Calculated properties

Calculations on ScNbO4 [Pnc2] with DFT (r2SCAN) yield an elastic constant (C44) of 65.2 GPa, an elastic constant (C55) of 59.5 GPa and an elastic constant (C66) of 100 GPa.
With DFT (r2SCAN), we obtain for Na₂LaTcO₆ [#4] a formation energy of -2.2 eV per atom.
With DFT (r2SCAN), we obtain for Pd2Si on CdS(0001) an interface energy of 1.02 J/m².
With vdW-DF-cx, we obtain for SnCu [#191] a volume of 19 Å³ per atom. In the lab, SnCu (P63/mmc) shows a volume of 19.33 Å³/atom (diffraction).
With DFT (r2SCAN), we obtain for ZrRh₂Si₂ [#139] a formation energy of -1.1 eV per atom.
With r²SCAN+U and HSE06, we obtain for LaMgFeSnO6 [Pc] (remark: signs depend on the cell's orientation) a piezoelectric strain coefficient (d31) of 0.3 pC/N, a piezoelectric strain coefficient (d32) of 0.7 pC/N, a piezoelectric strain coefficient (d33) of -2.5 pC/N and a piezoelectric strain coefficient (d35) of -3.7 pC/N.
With DFT (r2SCAN), we obtain for YAlTeO₆ [#163] an electron Frohlich coupling of 2.25, an electron polaron binding of 162 meV, an electron polaron mass of 0.93 m_e, a hole Frohlich coupling of 6.08 and a mean longitudinal polar phonon of 70 meV.
With r²SCAN+rVV10 shifted to the HSE06 gap, we obtain for Li₂AgVS₄ [#111] a calculated onset above band gap of 0.46 eV, an onset of direct absorption at 10 per μm of 2.87 eV, a direct absorption at 589 nm of 0.00 per μm and an efficiency of an ideal solar cell 0.5 μm thick by direct absorption of 6.2 %.
Calculations on ScZnGaAl [#47] with DFT (r2SCAN) yield an elastic constant (C44) of 78.4 GPa, an elastic constant (C55) of 75.5 GPa and an elastic constant (C66) of 76.5 GPa.
Calculations on Y₂WO₆ [#19] with DFT (r2SCAN) yield a field gradient Vzz (W) of 15.2 ×10²¹ V/m² and a field gradient's asymmetry (W) of 0.65.
Calculations on Fe3Ni [Cmmm] with DFT-PBEsol yield a net magnetic moment of 1.9 μB per atom.
Calculations on CsGdMnSe₃ [#63] with r²SCAN+rVV10 yield a mean phonon frequency (Cs) of 56 cm-1, a mean phonon frequency (Gd) of 104 cm-1, a mean phonon frequency (Mn) of 172 cm-1 and a mean phonon frequency (Se) of 133 cm-1.
Calculations on P4₂/mnm MoO₂ (100) with a P6/mmm CoSn (202̄1) overlayer with r²SCAN+rVV10 yield a work of separation of 1.73 J/m², a shortest distance across of 1.88 Å and a contact potential of -1.61 eV.
Calculations on Ag12Al17 [I-43m] with DFT (r2SCAN) yield a volume of 17 Å³ per atom.
Calculations on AgAl₃As₂Se₂ [#115] with DFT (r2SCAN) yield a highest phonon frequency of 405 cm-1, a highest longitudinal phonon frequency at gamma of 405 cm-1, a mean phonon frequency of 204 cm-1, a Debye temperature of the mean phonon frequency of 391 K, a widest phonon gap of 99 cm-1 and a zero point energy of 37.9 meV/atom.
With DFT (r2SCAN), we obtain for the Mg₂CdZnS₄(102) surface [#121] an adsorption energy of whole H2 in r2SCAN of -0.15 eV.
With hybrid DFT (HSE06), we obtain for a substitutional S impurity at the N site adjacent to a N interstitial in AlN (remark: S_N–N_i(+4) has rearranged away from the named sites; S_N–N_i(+4) may not be converged) a binding energy (positive if they attract) (S_N(+1) + N_i(+3) → S_N–N_i(+4)) of -0.58 eV.
Calculations on LiY₂Os [#225] with DFT (r2SCAN) yield a unscreened plasma energy of free electrons of 4.36 eV, a lowest plasmon of 10.29 eV, a sunlight absorbed by an opaque piece of 48 %, a daylight through a 10 nm film of 29 % and a mean interband ε2 from 800 to 2500 nm of 22.
With DFT (r2SCAN), we obtain for CuScSnTeSe₂ [#63] a volume of 24 Å³ per atom.
With r²SCAN+D3(BJ), we obtain for a neutral Se vacancy (site 2 of 6) in TaW3S2Se6 [P3m1] (36-atom cell) a mean outward shift of the defect site's first shell of neighbours of -0.047 Å and a largest shift of a host atom of 0.050 Å.
With HSE06+D3, we obtain for AlTi₄N₃ [#194] a volume of 11 Å³ per atom. As measured, it has a volume of 11.33 Å³/atom (diffraction).
Calculations on Ti₃ON [#161] with DFT (r2SCAN) yield a colour CIELAB (L*) of 76, a colour CIELAB (a*) of 0.00, a colour CIELAB (b*) of 0.00 and a colour CIELAB (C*) of 1.
With DFT (r2SCAN), we obtain for Pt₆B [#15] a volume of 14 Å³ per atom.
Calculations on LaCm₃(PO₄)₄ [#8] with DFT (r2SCAN) yield a net moment of 7 μB per formula unit and a magnetisation of 0.26 T.
With PET-OMat-S (machine-learned potential), we obtain for Rb₂Mg₂PSb [#99] a formation energy of -0.6 eV per atom.
With r²SCAN+rVV10, we obtain for amorphous In₀.₁₉Se₀.₈₁ (remark: a learned potential made the glass) a density of 4.88 g/cm³.
Calculations on MnHfN₂ [#13] with DFT (r2SCAN) yield a calculated least direct gap of 1.23 eV.
With EAM (force field), we obtain for FeCo₃Ni₃ [#160] (remark: without LO-TO splitting) a highest zone-center phonon frequency of 309 cm⁻¹.
Calculations on Mg₃Mn(BF₄)₈ [#12] with r²SCAN+rVV10 yield a formation energy of -3.2 eV per atom.
With PET-OMat-S (machine-learned potential), we obtain for InFeIr₂ [#225] a formation energy of 0.1 eV per atom.
With DFT (r2SCAN), we obtain for BaAg2Zn4 [I4/mmm] a volume of 19 Å³ per atom.
Calculations on CsRbNa2SeS [Amm2] with PET-MAD-S 1.6 (machine-learned potential) yield a volume of 31 Å³ per atom.